First-principles data

crystal	space group	case	theory	remark	result	lab value
Tl3CsF6	#14	-	r2SCAN	-	avg. Bader vol. (Cs) 36.6 Å3; avg. Bader vol. (Tl) 26.0 Å3; avg. Bader vol. (F) 16.8 Å3	-
CoCu16La7O32	#1	-	HSE06	-	highest magnetic moment on any atom 3.09 Bohr magnetons; net magnetization 0.21 T	-
MoWV6	#123	neutral vanadium vacancy defect (Va_V) (site 3 of 3), 32-atom cell	LDA	-	density of states within about 0.4 eV of the Fermi energy 1.283 states/eV per atom	-
Pd5SrSb2	#71	-	r2SCAN	-	reflectivity for light of wavelength 450 nm 44 %; reflectivity for light of wavelength 550 nm 53 %; reflectivity for light of wavelength 633 nm 54 %; reflectivity for light of wavelength 650 nm 54 %	-
Ni2B	C2/m	-	HSE06	-	volume 9 A^3/atom	Ni2B (I4/mcm): volume 8.82 Å³/atom (diffraction)
AlInZnZr	#47	-	PBEsol	-	lowest zone-center optical phonon frequency (negative if imaginary) 123.9 1/cm; electron-phonon interaction constant lambda 0.178; electron mean free path λ (300 K) 21.65 nm	-
PtTe2/MgAl2S4 van der Waals heterostructure	-	-	r²SCAN+rVV10 with HSE06 band edges	-	conduction band offset Ec(PtTe2) − Ec(MgAl2S4) -0.894 eV	-
Mg3Zn2Se5	I-4m2	-	r2SCAN	-	a-axis lattice constant 4.115 Å; lattice constant c 29.31 Å; calculated density 4.005 g/cc; average nearest-neighbor distance 2.518 Å; shortest Se–neighbor distance in the first coordination shell 2.472 Å; maximum first-shell bond length around selenium 2.563 Å	-
Pt3NiSr2Ge4	#115	-	r2SCAN	-	(ρλ)_max (worst transport axis) 45.6 ×10⁻¹⁶ Ω m²	-
SnHfS3	#62	Nb dopant on a Hf site (Nb_Hf), in the growth that favours it most	r²SCAN+rVV10 with HSE06 band edges	-	ΔEf(q = +1) with the Fermi energy at the VBM 0.13 eV; ΔEf(q = 0) with the Fermi energy at the VBM 0.96 eV; ΔEf(q = -1) with the Fermi energy at the VBM 2.12 eV; ΔEf(q = -2) with the Fermi energy at the VBM 3.65 eV; ΔEf(q = -3) with the Fermi energy at the VBM 5.64 eV	-
BiGaMg6	#38	-	r2SCAN	-	Fermi-level DOS projected onto Ga 4s orbitals (per eV per Ga atom) 0.095; Fermi-level DOS projected onto Ga 4p orbitals (per eV per Ga atom) 0.50; Fermi-level DOS projected onto Bi 6s orbitals (per eV per Bi atom) 0.027; Fermi-level DOS projected onto Bi 6p orbitals (per eV per Bi atom) 0.34	-
Zn17ZrSc	#160	-	r2SCAN	-	bulk elastic modulus 105 GPa	-
Au2NaCs3AsP	#6	-	PET-MAD-S 1.6 (machine-learned potential)	-	lowest zone-center optical phonon frequency (negative if imaginary) 10.77 1/cm	-
Ge2Si3Se5	#2	-	r²SCAN+rVV10	-	calculated density 4.06 g/cc; energy relative to the most stable decomposition products 43 meV per atom; atomisation energy per atom 3.94 eV per atom	-
Lu3NiGa5	P-62m	-	r2SCAN	-	shear modulus G 72.4 GPa; modulus of elasticity 175 GPa; transverse contraction ratio 0.21; calculated density 9.59 g/cc; bulk modulus (K) 98.8 GPa; AU 0.26	-
Bi3Au2	#11	-	r²SCAN+rVV10	-	DOS at EF with SOC 0.42 per eV per atom	-
CaO2	#205	-	r2SCAN	-	calculated direct band gap 4.089 eV	-
Sn4S3Se	#38	-	PBE0	-	calculated band-gap energy 1.2 eV	SnS0.75Se0.25 (alloy, orthorhombic, Pnma): smallest direct gap 1.2 eV (film, UV-Vis transmission)
BiAc2Rb3S6	#12	Ac vacancy defect (Vac_Ac)	r²SCAN+rVV10 with HSE06 band edges	further charges may be stable	transition level ε(+3/+1) measured from the VBM 0.83 eV; transition level ε(+3/+1) measured down from the CBM 2.93 eV; transition level ε(+1/-3) measured from the VBM 1.28 eV; transition level ε(+1/-3) measured down from the CBM 2.48 eV	-
SnTa2B	#194	-	r2SCAN	-	elastic constant C11 236 GPa; elastic constant C12 130 GPa; elastic constant C13 140 GPa; elastic constant C33 286 GPa; elastic constant C44 126 GPa	-
Al2In3P4Sb	#44	+1.6% uniaxial strain along [100]	r2SCAN	-	lowest zone-center optical phonon frequency (negative if imaginary) 47.03 1/cm	-
Ti_Ni at the NiGe(010)/Ge(001) interface	-	1.55×10¹⁴ per cm²	r2SCAN	the Fermi level reaches a band edge; an idealized interface; this method failed its lab check	n-type SBH 0.35 eV; p-type Schottky barrier height 0.01 eV	-
Cu3Si	-	(0001) film, about 8 Å thick, with Ag for the outermost Cu	PBEsol	doubtful	density of states within about 0.2 eV of the Fermi energy 0.405 states/eV per atom	-
double perovskite IrCoLa2O6	-	(100) slab	r2SCAN	-	surface formation energy 1.4 J m-2	-